Simulation summary

- hexagonal Mo6GeSi2 (space group P-62m, hexagonal): DFT (PBEsol) DOS within ~0.2 eV of EF 0.586 states/eV per atom
- MgHf2Sn (space group P4/mmm): DFT (LDA) DOS within ~0.2 eV of EF 0.778 states/eV per atom, average Fermi velocity 4.306 10⁵ m/s
- orthorhombic AlGaMn4 (space group Cmmm, orthorhombic), under biaxial strain of -2.4% in the (001) plane: hybrid DFT (HSE06) DOS within ~0.2 eV of EF 0.574 states/eV per atom, strain energy per atom 20.64 meV/atom, half-trace of the in-plane stress tensor (compression negative) -12.84 GPa
- NiMo2Si2 (space group C2/m), +1% uniaxial strain along [001]: DFT (r2SCAN) DOS within ~0.2 eV of EF 0.431 states/eV per atom, strain energy per atom 0.786 meV/atom, uniaxial stress σ (positive in tension) 2.080 GPa
- rhombohedral Al4GaN2As3 (space group R3m, rhombohedral), +1.5% biaxial strain in (0001), no Poisson relaxation: hybrid DFT (HSE06) DOS within ~0.2 eV of EF 0.026 states/eV per atom, strain energy per atom 5.276 meV/atom, half-trace of the in-plane stress tensor (compression negative) 3.128 GPa
- YNiCuZn (space group R3m), +2% uniaxial strain along [11-20]: optB88-vdW DOS within ~0.2 eV of EF 0.569 states/eV per atom, average Fermi velocity 5.075 10⁵ m/s
- tetragonal americium dioxide (space group I4_1/amd, tetragonal): PBEsol+SOC (remark: doubtful) DOS within ~0.2 eV of EF 0.657 states/eV per atom
- hexagonal PdLaP (space group P-6m2, hexagonal): rev-vdW-DF2 DOS within ~0.2 eV of EF 0.303 states/eV per atom, average Fermi velocity 3.375 10⁵ m/s
- Ti5VRhNi (space group Pmm2): DFT (PBEsol) DOS within ~0.2 eV of EF 1.180 states/eV per atom
- cubic Fe3Ge (space group Fm-3m, cubic), uniaxially strained by -2.4% along [111]: DFT (PBEsol) DOS within ~0.2 eV of EF 0.767 states/eV per atom, average Fermi velocity 2.610 10⁵ m/s, spin polarisation near the Fermi level -16.36 %, highest spin magnetic moment among all atomic sites 2.544 μ_B, strain energy per atom 8.004 meV/atom, uniaxial stress σ (positive in tension) -9.947 GPa; vs experiment: unstrained Fe3Ge (Pm-3m): ordered moment = 2.2 μB (for Fe, magnetization and Mossbauer spectroscopy)
- NbW4Mo (space group P3m1): DFT (PBEsol) (remark: doubtful) DOS within ~0.2 eV of EF 0.388 states/eV per atom
- orthorhombic In4NSb3 (space group Pmm2, orthorhombic): hybrid DFT (HSE06) DOS within ~0.2 eV of EF 0.081 states/eV per atom
- cubic AgAuCaSr (space group F-43m, cubic): DFT (PBEsol) DOS within ~0.2 eV of EF 0.702 states/eV per atom, average Fermi velocity 6.085 10⁵ m/s, GH 17.65 GPa, Hill-averaged Young's modulus 46.69 GPa, stiffness matrix element C11 64.99 GPa, stiffness matrix element C12 33.18 GPa
- fluorite-type cobalt disilicide, [110]–[001] shear strain: +2.25%: HLE17 DOS within ~0.2 eV of EF 0.342 states/eV per atom, average Fermi velocity 7.636 10⁵ m/s
- HfAgZn (space group I4mm): mBEEF DOS within ~0.2 eV of EF 0.752 states/eV per atom, average Fermi velocity 4.740 10⁵ m/s
- (101) tetragonal ZnIr3Ru2 surface (space group P4/mmm, tetragonal), 13.1 Å thin film: hybrid DFT (HSE06) DOS within ~0.2 eV of EF 0.603 states/eV per atom
- CuIn, (10-10) film, about 11 Å thick: DFT (r2SCAN) DOS within ~0.2 eV of EF 0.408 states/eV per atom
- tetragonal InBAsSb (space group P4/mmm, tetragonal): DFT (PBEsol) DOS within ~0.2 eV of EF 0.463 states/eV per atom, average Fermi velocity 9.999 10⁵ m/s
- tetragonal Ir2YB2C (space group I4/mmm, tetragonal): DFT (PBEsol) DOS within ~0.2 eV of EF 0.324 states/eV per atom, GH 66.14 GPa, Hill-averaged Young's modulus 182.0 GPa, stiffness matrix element C11 361.4 GPa, stiffness matrix element C12 191.6 GPa, stiffness matrix element C13 186.9 GPa
- MgPt5 (space group Cmmm): r²SCAN+SOC DOS within ~0.2 eV of EF 0.764 states/eV per atom
- tetragonal Zn2Pt4HfMg (space group P4/mmm, tetragonal), fixed MgHfRh4Zn2 cell: DFT (r2SCAN) DOS within ~0.2 eV of EF 0.474 states/eV per atom
- (100) tetragonal Bi2Zn2Ba surface (space group I4/mmm, tetragonal), 5.0 Å thin film: DFT (PBEsol) DOS within ~0.2 eV of EF 0.571 states/eV per atom
- tetragonal GaGe2Bi (space group I-42d, tetragonal): DFT (PBEsol) DOS within ~0.2 eV of EF 0.109 states/eV per atom, GH 26.25 GPa, Hill-averaged Young's modulus 67.29 GPa, stiffness matrix element C11 75.70 GPa, stiffness matrix element C12 39.00 GPa, stiffness matrix element C13 38.71 GPa
- trigonal WCsSO6 (space group P312, trigonal): DFT (LDA) DOS within ~0.2 eV of EF 0.237 states/eV per atom
- rhombohedral Sn2AuSb (space group R-3m, rhombohedral), under biaxial strain of +1% in the (0001) plane: LAK DOS within ~0.2 eV of EF 0.403 states/eV per atom, average Fermi velocity 9.921 10⁵ m/s, strain energy per atom 0.961 meV/atom, half-trace of the in-plane stress tensor (compression negative) 0.502 GPa
- triclinic NiLaO4 (space group P-1, triclinic), uniaxially strained by -2% along [001]: PBEsol+SOC DOS within ~0.2 eV of EF 0.519 states/eV per atom, highest spin magnetic moment among all atomic sites 0.503 μ_B, magnitude of the largest atomic orbital magnetic moment 0.070 μ_B
- ZnScBi (space group P4/nmm): WC DOS within ~0.2 eV of EF 0.544 states/eV per atom
- VAl2 (space group Cmmm): r²SCAN+rVV10 DOS within ~0.2 eV of EF 0.633 states/eV per atom, Drude ħω_p (rms average over x, y and z) 3.882 eV, directionally averaged resistivity–mean free path product 11.82 10⁻¹⁶ Ω m²
- trigonal HgSiSe (space group P3m1, trigonal), P = 2 GPa: WC DOS within ~0.2 eV of EF 0.303 states/eV per atom, average Fermi velocity 8.456 10⁵ m/s
- Ti6O (space group P-31m), +1% uniaxial strain along [11-20]: HISS DOS within ~0.2 eV of EF 0.439 states/eV per atom, strain energy per atom 1.053 meV/atom, uniaxial stress σ (positive in tension) 2.204 GPa
- trigonal Zr2S2SeTe (space group P3m1, trigonal): DFT (LDA) DOS within ~0.2 eV of EF 0.279 states/eV per atom
- monoclinic cobalt digermanide (space group C2/m, monoclinic): DFT (PBEsol) DOS within ~0.2 eV of EF 0.470 states/eV per atom